Simulation summary

| Crystal | Space group | System | Functional | Result | measured |
|---|---|---|---|---|---|
| Na3RhSi | P-6m2 | - | r2SCAN | crystal density 2.34 g/cm³; energy relative to the most stable decomposition products 181 meV per atom; crystal binding energy relative to isolated atoms 2.85 eV/atom; density of states at the Fermi energy 0.43 per eV per atom | - |
| KYTe2 | R-3m | - | PBEsol | lowest zone-center optical phonon frequency (negative if imaginary) 92.44 cm⁻¹; lattice thermal conductivity (κxx + κyy + κzz)/3 at 300 K 2.866 W/m-K; 300 K lattice thermal conductivity (LTC) transverse to the c axis 3.307 W/m-K; lattice contribution to the c-axis thermal conductivity at 300 K 1.986 W/m-K; lattice thermal conductivity (κxx + κyy + κzz)/3 at 300 K with one isotope per element 2.913 W/m-K | - |
| Sr3Al2Ge2 | Immm | - | anisotropic Eliashberg theory in PBEsol | anisotropic Eliashberg Tc 0.0 K | - |
| Ba2InTaO6 (barium indium tantalate) | Fm-3m | - | PBE | crystal density 7.54 g/cm³; energy relative to the most stable decomposition products -50 meV per atom; crystal binding energy relative to isolated atoms 5.96 eV/atom | - |
| vacancy-ordered double perovskite rubidium hexachlorotellurate(IV) | - | - | HSE06 | computed Eg 3.15 eV | optical gap 2.38 eV (300 K, diffuse reflectance) |
| TiOF | P21/m | - | r2SCAN+rVV10 | average volume per atom 11.3 Å³/atom | - |
| Zn2P2S6 (zinc hexathiohypodiphosphate) | P-1 | treated as non-magnetic | r2SCAN+rVV10 | crystal density 3.00 g/cm³; crystal binding energy relative to isolated atoms 3.41 eV/atom | Zn2P2S6 (monoclinic, C2/m): density 3.207 g/cm³ (calculated from lattice parameters, X-ray) |
| w-BN | P63mc | -2% biaxial strain in the (10-10) plane | PBEsol | lowest zone-center optical phonon frequency (negative if imaginary) 468.3 cm⁻¹; lattice thermal conductivity (κxx + κyy + κzz)/3 at 300 K 867.7 W/m-K; 300 K lattice thermal conductivity (LTC) transverse to the c axis 883.1 W/m-K; lattice contribution to the c-axis thermal conductivity at 300 K 836.9 W/m-K; lattice thermal conductivity (κxx + κyy + κzz)/3 at 300 K with one isotope per element 1550 W/m-K | unstrained BN (hexagonal (α-BN), P63/mmc): thermal conductivity 2.9 W/(m K) (along c); unstrained BN (phase not stated): thermal conductivity 60 W/(m K) (ceramic, 298 to 373 K), thermal conductivity 390 W/(m K) (polycrystal, in the basal plane, 300 K, pyrolytic, 4.4% porosity) |